orthorhombic silicon(IV) sulfide, holes | HSE06 + SOC | S (300 K, doping 1e+18 cm⁻³): 636 μV/K | S (300 K, doping 1e+19 cm⁻³): 438 μV/K | S (300 K, doping 1e+20 cm⁻³): 244 μV/K | S (300 K, doping 1e+21 cm⁻³): 76 μV/K
MoO2 (molybdenum(IV) oxide) in R3m | r2SCAN+rVV10 | density ρ: 6.35 g/cc | crystal binding energy relative to isolated atoms: 5.97 eV atom⁻¹ [experiment: MoO2 (monoclinic, P21/c): cohesive energy 5.9898 eV per atom (0 K); MoO2 (rutile-type): density 6.47 g/cm³]
BaCF in C2/m, under +4.5% shear between [100] and [010] | HSE06+BSE | lowest direct exciton binding energy: 1.289 eV | n_BSE(589 nm): 1.830
MgNbRuIn in F-43m | r2SCAN | electron polaron coupling constant α: 0.263 | e⁻ polaron binding energy: 7.7 meV | electron polaron mass: 0.48 m0 | hole Fröhlich coupling constant: 0.300 | polaronic binding energy of a hole: 8.8 meV | polaron effective mass m_p* (holes): 0.67 m0
ZrAu4 in Pnma, (011) surface | r2SCAN | WF: 4.5 eV
La2Ni2In in P4/mbm, (100) surface, 7.5 Å film | PBEsol | surface energy σ: 1.2 J/m2
zinc blende gallium monoarsenide in F-43m, interstitial H (H_{i}) | HSE06 | charge-state transition level (1+/1−) referenced to the VBM: 0.91 eV | charge-state transition level (1+/1−) under the CBM: 0.44 eV
ThI2Cl2 in C2/m | r2SCAN+rVV10 | monolayer thickness excluding van der Waals radii: 5.85 Å | center-to-center distance between adjacent layers in the bulk: 7.77 Å | shortest interatomic distance between layers: 3.94 Å
Lu2CCl2 in R-3m, -1% uniaxial strain along [1-100] | r2SCAN+D3(BJ) | calculated band gap E_g: 1.1 eV
C6H7BrO3 in P212121 | r2SCAN+rVV10 | EFG tensor eigenvalue V_zz for Br: 73.3 ×10²¹ V/m² | EFG asymmetry parameter η at the Br site: 0.12 | Br NQCC (absolute value): 547 MHz | highest ν_NQR(Br): 274 MHz
Ba2YCu2F11 in P32 | r2SCAN+U | average Bader volume of Ba: 23.1 Å3 | average Bader volume of Y: 12.0 Å3 | average Bader volume of Cu: 9.6 Å3 | average Bader volume of F: 13.7 Å3
Na2UTi2S6 in C2/m | HSE06 | calculated band gap E_g: 1.1 eV
SnO (tin(II) oxide) in P4/nmm, diffusion of interstitial S, tetragonal, q = 0 | r2SCAN | migration energy barrier E_m parallel to the (0 0 1) plane: 1.06 eV | 3D migration energy E_m (upper bound): 2.84 eV
PtRu in R-3m | LDA | single-crystal elastic constant C13: 202.5 GPa | single-crystal elastic constant C33: 630.0 GPa | single-crystal elastic constant C44: 173.3 GPa | Hill-averaged Poisson ratio: 0.291 | longitudinal acoustic velocity (polycrystalline average): 5.643 km s⁻¹ | S-wave velocity of the polycrystalline material: 3.062 km s⁻¹
LaAgOS in P4/nmm | r2SCAN's bands fitted to HSE06's (with spin-orbit coupling) | HSE06 band gap of the underlying bands, including spin–orbit coupling: 2.35 eV
ZnTe (zinc telluride) in F-43m, (110) slab | r2SCAN | surface ionisation energy: 5.4 eV [experiment: surface ionisation energy 5.76 eV ((110) face)]